{"formula": "lutetium fluoride", "sg": "#221", "case": "started as R-3c", "xc": "PBEsol", "εs": 6.5, "lab value": "LuF3 (Pnma): static permittivity 9.629 (along b, 295 K, polarized infrared reflectance)"}
{"formula": "WMo3SSe7", "sg": "#6", "xc": "vdW-DF-C09", "calculated energy band gap [eV]": 0.86}
{"formula": "tantalum triselenide", "sg": "#11", "xc": "r2SCAN+rVV10", "remark": "metallic, and in good metals electrons carry most of the heat", "ratio of bulk modulus to shear modulus": 1.78, "P-wave velocity VP [km/s]": 3.27, "transverse speed of sound [km/s]": 1.85, "vm [km/s]": 2.06, "θ_Debye [K]": 220, "minimal lattice thermal conductivity (k_min) [W/m·K]": 0.50}
{"formula": "Na2HgGeSe4", "sg": "#121", "xc": "AFQMC on cohesion (with the RPA's size correction)", "AFQMC cohesive energy [eV/atom]": 2.87, "relative correlation contribution to the cohesive energy [%]": 46}
{"formula": "ZrAuCuSn", "sg": "Pmmm", "xc": "HSEsol+SOC", "calculated energy band gap [eV]": 0.00}
{"formula": "Zr3Fe2Si3", "sg": "#63", "xc": "r2SCAN", "ΔEf [eV/atom]": -0.75}
{"formula": "CrMnNiGa", "sg": "#216", "xc": "r2SCAN + SOC", "Cr orbital moment for magnetization along the a axis [Bohr magnetons]": -0.012, "Mn orbital moment for magnetization along the a axis [Bohr magnetons]": 0.008, "Ni orbital moment for magnetization along the a axis [Bohr magnetons]": 0.031}
{"formula": "K3PaGe2Te6", "sg": "#12", "xc": "r2SCAN+rVV10 shifted to the HSE06 gap", "calculated absorption onset relative to the band gap [eV]": 0.25, "photon energy at which the direct absorption coefficient reaches 10 μm⁻¹ [eV]": 2.29, "direct-transition absorption coefficient α(589 nm) [per μm]": 1.4, "limiting efficiency of a 0.5-micrometre-thick solar cell based on the direct absorption spectrum [%]": 19.0}
{"formula": "Ga2S2Se", "sg": "Imm2", "xc": "PET-OMAD-S (machine-learned potential)", "lowest zone-center optical phonon frequency (negative if imaginary) [1/cm]": 54.03}
{"formula": "DyVO4", "sg": "I41/amd", "xc": "HSE06", "shear modulus of a randomly oriented polycrystal [GPa]": 54.7, "tensile modulus (isotropic) [GPa]": 145, "aggregate Poisson's ratio": 0.328, "elastic stiffness constant C11 [GPa]": 252, "elastic stiffness constant C12 [GPa]": 47.3, "elastic stiffness constant C13 [GPa]": 89.3, "lab value": "C11 242 GPa, C12 50 GPa (tetragonal I4_1/amd, 298 K, Brillouin scattering)"}
{"formula": "Hg3Bi4Sb2", "sg": "#2", "xc": "r2SCAN+rVV10", "average Bader volume of Hg [Å³]": 29.0, "average Bader volume of Bi [Å³]": 31.8, "average Bader volume of Sb [Å³]": 30.9}
{"formula": "L21 SmAu2In", "xc": "r2SCAN", "real part ε1 of the complex permittivity for 633 nm light": -17, "imaginary part of the dielectric constant at a wavelength of 633 nm": 11}
{"formula": "ScRhZn", "sg": "#189", "xc": "r2SCAN", "3d-projected local density of states at the Fermi level per eV per scandium atom": 0.92, "4d-projected local density of states at the Fermi level per eV per rhodium atom": 0.37, "3d-projected local density of states at the Fermi level per eV per zinc atom": 0.009}
{"formula": "Cd2OS", "sg": "Cmc21", "xc": "r2SCAN + SOC", "remark": "The undoped crystal's own electrons and holes change the coefficient by 10 μV/K or more up to 10¹⁸ per cm³ at 600 K and up to 10¹⁹ at 900 K, and the second set's often at heavier doping and lower temperature too. Those values, of which some even have their sign reversed, hang on the gap, and on giving electrons and holes the same relaxation time. r2SCAN usually makes a gap too narrow. HSE06 gives these bands a gap of 1.06 eV", "thermopower S (undoped, c direction, 300 K) [μV K⁻¹]": -789, "thermopower S (undoped, c direction, 600 K) [μV K⁻¹]": -409, "thermopower S (undoped, c direction, 900 K) [μV K⁻¹]": -291}
{"formula": "CoPd12In3", "sg": "#123", "xc": "r2SCAN", "3d-projected local density of states at the Fermi level per eV per cobalt atom": 1.42, "4d-projected local density of states at the Fermi level per eV per palladium atom": 0.77, "5s-projected local density of states at the Fermi level per eV per indium atom": 0.14, "5p-projected local density of states at the Fermi level per eV per indium atom": 0.14}
{"formula": "SrHfGeO5", "sg": "#15", "xc": "r2SCAN", "high-frequency edge of the phonon DOS [1/cm]": 872, "centroid of the phonon DOS [1/cm]": 352, "Debye temperature from the mean phonon frequency [K]": 676, "max. phononic bandgap width [1/cm]": 51, "vibrational energy at 0 K [meV/atom]": 65.5, "specific heat at constant volume at 298 K [J g⁻¹ K⁻¹]": 0.365}
{"formula": "Au(111) on V-ended V3Si(001) (A15 structure)", "xc": "r2SCAN+rVV10", "work of separation W_sep [J/m²]": 3.33, "work of adhesion (capped at twice the metal surface energy) [J/m²]": 2.45, "Young's contact angle [deg]": 0, "vertical distance across the interface [angstrom]": 1.41}
{"formula": "TiMoZn4", "sg": "#123", "xc": "r2SCAN", "D(E) averaged from about 0.2 eV below to about 0.2 eV above EF [states/eV per atom]": 0.392, "polarization-averaged intraband plasma energy [eV]": 4.421, "ħω_p,ab [eV]": 5.066, "unscreened plasma frequency along c [eV]": 2.701, "(ρλ)_avg over directions [10⁻¹⁶ Ω m²]": 15.74, "resistivity–mean free path product in the basal plane [10⁻¹⁶ Ω m²]": 12.09}
{"formula": "Co2Sc2O7", "sg": "#88", "xc": "r2SCAN+U", "modulus of rigidity [GPa]": 110, "Young's modulus E [GPa]": 285, "Poisson ratio": 0.29, "density [g/cm^3]": 4.98, "incompressibility K [GPa]": 229, "universal anisotropic index": 0.20}
{"formula": "barium magnesium niobate", "sg": "#164", "xc": "HSE06", "calculated lowest direct bandgap [eV]": 4.49, "calculated band-gap energy (incl. SOC) [eV]": 4.25}
{"formula": "magnesium hexafluorozirconate", "sg": "#123", "case": "+0.8% biaxial strain in the (001) plane", "xc": "HSE06", "calculated direct gap Eg,dir [eV]": 2.287}
{"formula": "La4MgTe7", "sg": "#8", "xc": "r2SCAN+rVV10 shifted to the HSE06 gap", "calculated absorption onset relative to the band gap [eV]": 0.88, "photon energy at which the direct absorption coefficient reaches 10 μm⁻¹ [eV]": 2.53, "direct-transition absorption coefficient α(589 nm) [per μm]": 4.4, "limiting efficiency of a 0.5-micrometre-thick solar cell based on the direct absorption spectrum [%]": 13.2}
{"formula": "YMgInS4", "sg": "#74", "case": "holes", "xc": "r2SCAN + SOC", "remark": "The undoped crystal's own electrons and holes change the coefficient by 10 μV/K or more up to 10¹⁸ per cm³ at 900 K, and the second set's often at heavier doping and lower temperature too. Those values hang on the gap, and on giving electrons and holes the same relaxation time. r2SCAN usually makes a gap too narrow. HSE06 gives these bands a gap of 1.69 eV", "maximum S²σ/τ at 300 K [×10¹⁰ W/(m K² s)]": 14, "maximum S²σ/τ at 600 K [×10¹⁰ W/(m K² s)]": 35, "maximum S²σ/τ at 900 K [×10¹⁰ W/(m K² s)]": 49}
{"formula": "tin diselenide", "sg": "#166", "case": "at 600 K", "xc": "r2SCAN+rVV10", "cubic anharmonic force as a percentage of the harmonic force at classical thermal displacements": 24, "percentage contribution of four-phonon processes to the scattering of heat-carrying phonons": 10, "tunnelling contribution as a percentage of thermal conductivity": 3}